DFT results

| Crystal | Symmetry | Case | Functional | Remark | Result | observed |
|---|---|---|---|---|---|---|
| ordered Cd$_{0.5}$Hg$_{0.5}$Se | P$\bar{4}$m2 | - | PBEsol | - | lowest optical phonon at the zone centre (negative if imaginary) 25.78 cm⁻¹; mean linear thermal expansion coefficient at 300 K 2.882 10⁻⁶/K; mean Grüneisen parameter at 300 K 0.320; heat capacity at constant pressure at 300 K 48.38 J/(mol K); entropy at 298.15 K 93.20 J/(mol K) | - |
| hexagonal Laves phase ZrAl$_{2}$ | - | - | PET-MAD, by thermodynamic integration | - | melting point by a universal potential 2081 K; heat of fusion by a universal potential 106.8 kJ/mol; change of volume on melting by a universal potential 9.7 % | melting point 1645 °C |
| NbAl | I4$_{1}$/amd | - | PBEsol | - | entropy at 298.15 K 54.60 J/(mol K) | - |
| ZrNiAl-type LaPtSn | - | - | a learned potential, harmonic, at constant volume, on a structure that the potential relaxed and DFT didn't | - | harmonic heat capacity at 298 K by a learned potential 72.9 J/(mol K) | - |
| TbLuW$_{2}$C$_{3}$ | Cm | - | PBEsol, quasi-harmonic to first order, at constant pressure, with the electrons' part, if any | - | heat capacity at constant pressure at 300 K by PBEsol 138.6 J/(mol K) | - |
| PbTa$_{2}$O$_{6}$ | P$\bar{3}$1m | - | PET-OMAD-S (machine-learned potential) | - | lowest optical phonon at the zone centre (negative if imaginary) 44.47 cm⁻¹; mean linear thermal expansion coefficient at 300 K 7.492 10⁻⁶/K; mean Grüneisen parameter at 300 K 0.831; heat capacity at constant pressure at 300 K 176.85 J/(mol K); entropy at 298.15 K 224.91 J/(mol K) | - |
| Cs$_{2}$CrO$_{3}$ | C2/c | - | a learned potential, harmonic, on a structure that the potential relaxed and DFT didn't | - | ratio of the lowest phonon gap's upper edge to its lower (1 if there is no gap) by a learned potential 1.16; zero-point energy by a learned potential 51.2 meV per atom; vibrational entropy at 298 K by a learned potential 178.8 J/(mol K) | - |
| Tm2Cd5Zn2 | C2/m | - | PBEsol, quasi-harmonic to first order, at constant pressure, with the electrons' part, if any | - | heat capacity at constant pressure at 300 K by PBEsol 229.5 J/(mol K) | - |
| NaMnO4 | I41/a | element: Na | PBEsol, harmonic | - | ratio of the lowest phonon gap's upper edge to its lower (1 if there is no gap) by PBEsol 1.89; zero-point energy by PBEsol 69.2 meV per atom; vibrational entropy at 298 K by PBEsol 153.0 J/(mol K); harmonic heat capacity at 298 K by PBEsol 111.6 J/(mol K); mean frequency of Na's vibrations by PBEsol 120 cm⁻¹; root-mean-square displacement of Na along one axis at 298 K by PBEsol 0.185 Å | - |
| TaMo$_{2}$ | I4/mmm | - | PET-OMAD-S (machine-learned potential) | - | lowest optical phonon at the zone centre (negative if imaginary) 160.7 cm⁻¹; mean linear thermal expansion coefficient at 300 K 5.276 10⁻⁶/K; thermal expansion coefficient across the c axis at 300 K 5.004 10⁻⁶/K; thermal expansion coefficient along the c axis at 300 K 5.820 10⁻⁶/K; mean Grüneisen parameter at 300 K 1.531; heat capacity at constant pressure at 300 K 70.68 J/(mol K) | - |
| WRuSi | F$\bar{4}$3m | - | PBEsol | - | lowest optical phonon at the zone centre (negative if imaginary) 214.5 cm⁻¹; mean linear thermal expansion coefficient at 300 K 4.660 10⁻⁶/K; mean Grüneisen parameter at 300 K 1.470; heat capacity at constant pressure at 300 K 67.56 J/(mol K); entropy at 298.15 K 77.58 J/(mol K) | - |
| NbRuSb half-Heusler | - | - | PET-OMAD-S (machine-learned potential) | - | mean linear thermal expansion coefficient at 300 K 6.810 10⁻⁶/K; mean Grüneisen parameter at 300 K 1.674; heat capacity at constant pressure at 300 K 71.04 J/(mol K); entropy at 298.15 K 95.13 J/(mol K) | - |
| Ca2MgNi3N3 | P-62m | - | r2SCAN, quasi-harmonic to first order, at constant pressure, with the electrons' part, if any | - | heat capacity at constant pressure at 300 K by r2SCAN 181.8 J/(mol K) | - |
| delafossite CuInO2 | R-3m | at 3 GPa | PBEsol | - | lowest optical phonon at the zone centre (negative if imaginary) 124.3 cm⁻¹; mean linear thermal expansion coefficient at 300 K 3.117 10⁻⁶/K; mean Grüneisen parameter at 300 K 0.528; heat capacity at constant pressure at 300 K 79.92 J/(mol K); entropy at 298.15 K 95.84 J/(mol K) | - |
| In$_{2}$PN | R3m | - | PET-OMAD-S (machine-learned potential) | - | entropy at 298.15 K 113.32 J/(mol K) | - |
| Ac$_{3}$SbSe$_{3}$ | R3c | - | PBEsol, harmonic | - | ratio of the lowest phonon gap's upper edge to its lower (1 if there is no gap) by PBEsol 1; zero-point energy by PBEsol 19.2 meV per atom; vibrational entropy at 298 K by PBEsol 310.1 J/(mol K) | - |
| LiMg$_{2}$Ag$_{3}$ | P$\bar{3}$m1 | - | PET-OMAD-S (machine-learned potential) | - | mean linear thermal expansion coefficient at 300 K 25.11 10⁻⁶/K; mean Grüneisen parameter at 300 K 1.994; heat capacity at constant pressure at 300 K 145.80 J/(mol K); entropy at 298.15 K 222.72 J/(mol K) | - |
| ordered Zr$_{0.25}$Ti$_{0.75}$H | Pmmm | element: H | a learned potential, harmonic, on a structure that the potential relaxed and DFT didn't | - | ratio of the lowest phonon gap's upper edge to its lower (1 if there is no gap) by a learned potential 3.32; zero-point energy by a learned potential 141.2 meV per atom; vibrational entropy at 298 K by a learned potential 30.4 J/(mol K); mean frequency of H's vibrations by a learned potential 1322 cm⁻¹; root-mean-square displacement of H along one axis at 298 K by a learned potential 0.128 Å | - |
| Cu3Ni | P-6m2 | - | PBEsol | - | lowest optical phonon at the zone centre (negative if imaginary) 80.82 cm⁻¹; mean linear thermal expansion coefficient at 300 K 13.10 10⁻⁶/K; thermal expansion coefficient across the c axis at 300 K 12.52 10⁻⁶/K; thermal expansion coefficient along the c axis at 300 K 14.26 10⁻⁶/K; mean Grüneisen parameter at 300 K 2.003; heat capacity at constant pressure at 300 K 96.76 J/(mol K) | - |
| CsCl-type RhAl | - | - | PET-OMAD-S (machine-learned potential) | - | mean linear thermal expansion coefficient at 300 K 9.519 10⁻⁶/K; mean Grüneisen parameter at 300 K 1.919; heat capacity at constant pressure at 300 K 45.40 J/(mol K); entropy at 298.15 K 50.68 J/(mol K) | - |
| La3ScO | Pm-3m | - | PET-OMat, quasi-harmonic to first order, at constant pressure, on a structure that the potential relaxed and DFT didn't | - | heat capacity at constant pressure at 300 K by a learned potential 121.0 J/(mol K) | - |
| B$_{4}$SbP$_{3}$ | P$\bar{4}$3m | - | PBEsol | - | mean linear thermal expansion coefficient at 300 K 3.518 10⁻⁶/K; mean Grüneisen parameter at 300 K 0.764; heat capacity at constant pressure at 300 K 128.08 J/(mol K); entropy at 298.15 K 102.16 J/(mol K) | - |
| InBP$_{2}$ | R3m | - | PBEsol | - | entropy at 298.15 K 92.84 J/(mol K) | - |
| hexagonal thulium cobalt boride TmCo₃B₂ | No. 191 | - | r2SCAN, quasi-harmonic to first order, at constant pressure, with the electrons' part, if any | - | heat capacity at constant pressure at 300 K by r2SCAN 124.8 J/(mol K) | - |
| TbPdCuP$_{2}$ | I$\bar{4}$m2 | - | a learned potential, quasi-harmonic to first order, at constant pressure, on a structure that the potential relaxed and DFT didn't | - | heat capacity at constant pressure at 300 K by a learned potential 120.5 J/(mol K) | - |
| ordered YSb$_{0.75}$P$_{0.25}$ | Pm$\bar{3}$m | - | PET-OMAD-S (machine-learned potential) | - | mean linear thermal expansion coefficient at 300 K 15.14 10⁻⁶/K; mean Grüneisen parameter at 300 K 2.043; heat capacity at constant pressure at 300 K 49.24 J/(mol K); entropy at 298.15 K 75.96 J/(mol K) | - |
| In2BPSb2 | I-4m2 | - | PBEsol | doubtful: differences from other cells or methods may come from unequal k-meshes, smearings or other settings | mean linear thermal expansion coefficient at 300 K 3.690 10⁻⁶/K; mean Grüneisen parameter at 300 K 0.476; entropy at 298.15 K 208.56 J/(mol K) | - |
| BaO | P6$_{3}$/mmc | - | PBEsol | - | lowest optical phonon at the zone centre (negative if imaginary) 75.40 cm⁻¹; mean linear thermal expansion coefficient at 300 K 9.619 10⁻⁶/K; thermal expansion coefficient across the c axis at 300 K 5.339 10⁻⁶/K; thermal expansion coefficient along the c axis at 300 K 18.18 10⁻⁶/K; mean Grüneisen parameter at 300 K 1.135; heat capacity at constant pressure at 300 K 46.80 J/(mol K) | BaO (B1, Fm-3m): linear thermal expansion coefficient 17.8 10⁻⁶/K (293 to 1148 K); BaO (Fm-3m): linear thermal expansion coefficient 12.8 10⁻⁶/K, Grüneisen parameter 1.56; BaO (NaCl type, Fm-3m): linear thermal expansion coefficient 12.8 10⁻⁶/K (mean coefficient on heating, labelled alpha-1000); BaO (rock salt, Fm-3m): heat capacity 45.42 J/(mol K) (298 K) |
| NaLaO$_{2}$ | R$\bar{3}$m | element: Na | r2SCAN, harmonic | - | ratio of the lowest phonon gap's upper edge to its lower (1 if there is no gap) by r2SCAN 1; zero-point energy by r2SCAN 42.0 meV per atom; vibrational entropy at 298 K by r2SCAN 113.2 J/(mol K); mean frequency of Na's vibrations by r2SCAN 149 cm⁻¹; mean force constant of Na by r2SCAN 35 N/m; root-mean-square displacement of Na along one axis at 0 K by r2SCAN 0.0768 Å | - |
| BaAu$_{2}$Se$_{2}$ | Fmmm | - | PBEsol, harmonic | - | ratio of the lowest phonon gap's upper edge to its lower (1 if there is no gap) by PBEsol 1.11; zero-point energy by PBEsol 17.9 meV per atom; vibrational entropy at 298 K by PBEsol 248.0 J/(mol K); harmonic heat capacity at 298 K by PBEsol 121.5 J/(mol K) | - |
| Ca3In2N4 | Pnnm | - | a learned potential, harmonic, at constant volume, on a structure that the potential relaxed and DFT didn't | - | harmonic heat capacity at 298 K by a learned potential 186.3 J/(mol K) | - |
| Rb | Im$\bar{3}$m | at 4 GPa | PBEsol | - | heat capacity at constant pressure at 300 K 25.61 J/(mol K); entropy at 298.15 K 61.89 J/(mol K) | Rb (Im-3m) at ambient pressure: standard entropy 76.8 J/(mol K) (298.15 K, evaluated compilation); Rb (bcc, Im-3m) at ambient pressure: heat capacity 30.4 J/(mol K) (298.15 K) |